DFT results

Compound, Symmetry, Case, Method, Remark, Computed band-gap energy [eV], observed
rubidium palladium oxide RbPd3O6, "C2/m, No. 12", -, r2SCANh, -, 1.6, -
BaSr2FeO5, Immm, -, OFR2, -, 0.0, -
CoNiAs, P-62m, "(10-10) surface, 15.6 Å film", SG4, -, 0.0, -
calcium vanadium arsenide CaV2As2, "I4/mmm, No. 139", -, DFT-r2SCAN, -, 0.0, -
half-Heusler TiPtGe, F-43m, -, DFT-PBEsol, -, 0.9, -
NaAl2Br8, C2/m, -, DFT-HSE06, -, 0.0, -
BiTe2, C2/m, "sheet, 1 layer", HSE06+D3(BJ), -, 1.2, -
thorium uranium oxide ThUO4, "R-3m, No. 166", -, DFT-HSE06, -, 2.6, -
KTaO3, Pm-3m, -, DD-RSH-CAM with spin-orbit coupling, -, 4.4, band gap = 3.5 eV (n-type)
barium lanthanum oxide Ba2La2O5, "P2_1/c, No. 14", -0.75% biaxial strain in the (001) plane, vdW-DF-cx, -, 3.9, -
rock-salt magnesium selenide, "Fm-3m, No. 225", -, DD-r2SCANH, -, 3.4, "MgSe (zinc blende, F-43m): band gap = 4.05 eV (300 K)"
barium calcium germanide Ba2CaGe2, "Pnma, No. 62", -, DFT-r2SCAN, -, 0.1, -
lanthanum copper tin sulfide LaCuSnS3, "P2_1/m, No. 11", -, DFT-r2SCAN, -, 1.3, -
Ba2CePoO6, R-3, -, DFT-HSE06, -, 2.8, -
BeAl2O4 (beryllium aluminate), "Pnma, No. 62", -, HSE06+D3, -, 8.7, "band gap = 9.0 eV (single crystal, 300 K, estimate from VUV reflection and luminescence excitation spectra)"
scandium aluminum nitride ScAl3N4, "Amm2, No. 38", at 10 GPa, DFT-HSE06, -, 4.1, -
Pt3HgIn2 intermetallic, "P4/mmm, No. 123", +1.5% biaxial strain in the (001) plane, BEEF-vdW, doubtful: it relaxed to a cell whose proportions differ from the given one's by over 8%, 0.0, -
lithium calcium silicide Li2CaSi, "Fm-3m, No. 225", -, DFT-HSE06, -, 0.3, -
As2KMg4P, "P4/mmm, No. 123", at 2 GPa, QSGW, -, 1.9, -
CrP2RbS2Se5, "C2, No. 5", -, DFT-HSE06, -, 2.5, -
CrNa2S6Sb2, "C2/m, No. 12", -, DFT-r2SCAN, -, 0.0, -
ScSb2S4Br, C2/m, -, DFT-HSE06, -, 1.9, -
CH6BF4N3, "R3m, No. 160", -, HISS, -, 8.3, optical gap = 6.42 eV (UV transmission cut-off edge)
Ba2F2O, "Ibam, No. 72", -, DFT-HSE06, -, 4.8, -